Calculated properties

## PbZnO₂ in P6₃mc
r2SCAN results
elastic shear modulus: 19 GPa
modulus of elasticity in tension: 48 GPa

## americium(II) iodide (AmI₂) in P2₁/c
r2SCAN+rVV10 results
elastic shear modulus: 10.9 GPa
modulus of elasticity in tension: 27.8 GPa
ν: 0.27
density ρ: 7.06 g/cc
K: 18.9 GPa
universal anisotropy factor AU: 1.6
observed: density = 6.6 g/cm³ (EuI2 type)

## Co3ZnB2 in C2/m
r2SCAN results
elastic shear modulus: 107 GPa
modulus of elasticity in tension: 275 GPa

## CsTa₃Se₆ in P-62m
r2SCAN results
elastic shear modulus: 18 GPa
modulus of elasticity in tension: 45 GPa

## La3RhIn2Al3 in P-62m
r2SCAN results
elastic shear modulus: 34.5 GPa
modulus of elasticity in tension: 88.0 GPa
ν: 0.28
density ρ: 6.18 g/cc
K: 65.4 GPa
universal anisotropy factor AU: 1.2

## Cs2Mn(SeO4)2·6H2O in P21/c
r2SCAN+U results
elastic shear modulus: 8.0 GPa
modulus of elasticity in tension: 21.5 GPa
ν: 0.35
density ρ: 3.03 g/cc
K: 22.9 GPa
universal anisotropy factor AU: 0.87
observed: density = 3.008 g/cm³ (single crystal, 293 K)

## Ca₂La₂Rh₃ in R-3m
r2SCAN results
elastic shear modulus: 16.3 GPa
modulus of elasticity in tension: 45.0 GPa
ν: 0.38
density ρ: 6.50 g/cc
K: 59.7 GPa
universal anisotropy factor AU: 4.5

## Mg₂Ni₉O₁₃ in C2/m
r2SCAN+U results
elastic shear modulus: 68.4 GPa
modulus of elasticity in tension: 183 GPa
ν: 0.34
density ρ: 5.90 g/cc
K: 184 GPa
universal anisotropy factor AU: 0.61

## Ti₂NbRu₃ in P4/mmm
r2SCAN results
elastic shear modulus: 101 GPa
modulus of elasticity in tension: 265 GPa
ν: 0.31
density ρ: 9.17 g/cc
K: 238 GPa
universal anisotropy factor AU: 0.13

## C₄H₁₂N₂O₁₀P₂V₂ in P2₁/c
r2SCAN+U+rVV10 results
elastic shear modulus: 21.7 GPa
modulus of elasticity in tension: 56.7 GPa
ν: 0.31
density ρ: 2.41 g/cc
K: 43.8 GPa
universal anisotropy factor AU: 1.4

## TiVCoAl in F-43m
r2SCAN results
elastic shear modulus: 104 GPa
modulus of elasticity in tension: 255 GPa
ν: 0.22
density ρ: 5.66 g/cc
K: 154 GPa
universal anisotropy factor AU: 0.09

## Zr₅Bi in Cmmm
r2SCAN results
elastic shear modulus: 30.5 GPa
modulus of elasticity in tension: 82.5 GPa
ν: 0.35
density ρ: 7.89 g/cc
K: 94.0 GPa
universal anisotropy factor AU: 6.7

## L21 AgAuZn₂
r2SCAN results
elastic shear modulus: 26.9 GPa
modulus of elasticity in tension: 75.3 GPa
ν: 0.40
density ρ: 11.7 g/cc
K: 124 GPa
universal anisotropy factor AU: 8.2

## Cs3RbPb2Si2 in I-4c2
r2SCAN results
elastic shear modulus: 6 GPa
modulus of elasticity in tension: 15 GPa

## SrAl₂SiS₆ in C2/c
r2SCAN+rVV10 results
elastic shear modulus: 11.1 GPa
modulus of elasticity in tension: 29.8 GPa
ν: 0.34
density ρ: 2.45 g/cc
K: 29.8 GPa
universal anisotropy factor AU: 5.3

## Y₃GeO₇ in C222₁
r2SCAN results
elastic shear modulus: 85.4 GPa
modulus of elasticity in tension: 218 GPa
ν: 0.27
density ρ: 5.41 g/cc
K: 159 GPa
universal anisotropy factor AU: 0.21

## SnNb(PO₄)₂ in C2/m
r2SCAN results
elastic shear modulus: 35.9 GPa
modulus of elasticity in tension: 91.9 GPa
ν: 0.28
density ρ: 4.06 g/cc
K: 58.5 GPa
universal anisotropy factor AU: 1.3

## Mn₆Zn₂CN in P4/mmm
r2SCAN results
elastic shear modulus: 79.3 GPa
modulus of elasticity in tension: 194 GPa
ν: 0.23
density ρ: 6.45 g/cc
K: 118 GPa
universal anisotropy factor AU: 0.16

## Y₃NiTe in C2/m
r2SCAN+rVV10 results
elastic shear modulus: 31.4 GPa
modulus of elasticity in tension: 80.2 GPa
ν: 0.28
density ρ: 5.86 g/cc
K: 59.6 GPa
universal anisotropy factor AU: 0.26

## Zr₄Ni₃Pd in Pmm2
r2SCAN results
elastic shear modulus: 37.9 GPa
modulus of elasticity in tension: 105 GPa
ν: 0.38
density ρ: 7.81 g/cc
K: 146 GPa
universal anisotropy factor AU: 4.2

## murashkoite (iron monophosphide)
r2SCAN results
elastic shear modulus: 146 GPa
modulus of elasticity in tension: 340 GPa
ν: 0.17
density ρ: 6.36 g/cc
K: 167 GPa
universal anisotropy factor AU: 0.16
observed: density = 6.07 g/cm³ (MnP type, 298 K), bulk modulus = 205 GPa (MnP-type orthorhombic, high-pressure diffraction)

## germanium(IV) sulfate (Ge(SO₄)₂) in C2/c
r2SCAN+rVV10 results
elastic shear modulus: 12.8 GPa
modulus of elasticity in tension: 31.5 GPa
ν: 0.23
density ρ: 3.11 g/cc
K: 12.4 GPa
universal anisotropy factor AU: 7.0
observed: Ge(SO4)2 (phase not stated): density = 3.92 g/cm³

## Sc₃Pd₂PtIn₃ in P-62m
r2SCAN results
elastic shear modulus: 32.0 GPa
modulus of elasticity in tension: 87.4 GPa
ν: 0.37
density ρ: 8.40 g/cc
K: 105 GPa
universal anisotropy factor AU: 0.64

## Ni₈RhTe₈ in Fm-3m
r2SCAN results
elastic shear modulus: 35.0 GPa
modulus of elasticity in tension: 93.0 GPa
ν: 0.33
density ρ: 7.58 g/cc
K: 89.7 GPa
universal anisotropy factor AU: 0.01

## Sn2Se3 in R-3m
r2SCAN+rVV10 results
elastic shear modulus: 15.4 GPa
modulus of elasticity in tension: 40.4 GPa
ν: 0.31
density ρ: 6.06 g/cc
K: 33.8 GPa
universal anisotropy factor AU: 2.0

## TaN in I41md
r2SCAN results
elastic shear modulus: 270 GPa
modulus of elasticity in tension: 648 GPa
ν: 0.20
density ρ: 15 g/cc
K: 358 GPa
universal anisotropy factor AU: 0.04
observed: TaN (hcp): Young's modulus = 575.6 GPa; TaN (phase not stated): density = 13.7 g/cm³ (bulk), bulk modulus = 288 GPa

## Ca₂Au₃Zn₄In in P-4m2
r2SCAN results
elastic shear modulus: 15.0 GPa
modulus of elasticity in tension: 42.3 GPa
ν: 0.41
density ρ: 8.54 g/cc
K: 73.8 GPa
universal anisotropy factor AU: 2.2

## FeSn₄ in I4/mmm
r2SCAN results
elastic shear modulus: 37.7 GPa
modulus of elasticity in tension: 94.2 GPa
ν: 0.25
density ρ: 7.34 g/cc
K: 62.4 GPa
universal anisotropy factor AU: 0.52

## Y₆Si₂SbSe₃ in C2/m
r2SCAN+rVV10 results
elastic shear modulus: 48.4 GPa
modulus of elasticity in tension: 119 GPa
ν: 0.23
density ρ: 5.17 g/cc
K: 72.9 GPa
universal anisotropy factor AU: 0.59

## Sr₂Pt₂Si in C2/c
r2SCAN results
elastic shear modulus: 34.2 GPa
modulus of elasticity in tension: 88.7 GPa
ν: 0.30
density ρ: 8.55 g/cc
K: 71.7 GPa
universal anisotropy factor AU: 0.35

## La₂Ir₃AgAs₄ in P-4m2
r2SCAN results
elastic shear modulus: 49.1 GPa
modulus of elasticity in tension: 132 GPa
ν: 0.34
density ρ: 10.8 g/cc
K: 140 GPa
universal anisotropy factor AU: 0.11

## tristrontium aluminate (Sr₃Al₂O₆) in I4/mmm
r2SCAN results
elastic shear modulus: 76 GPa
modulus of elasticity in tension: 191 GPa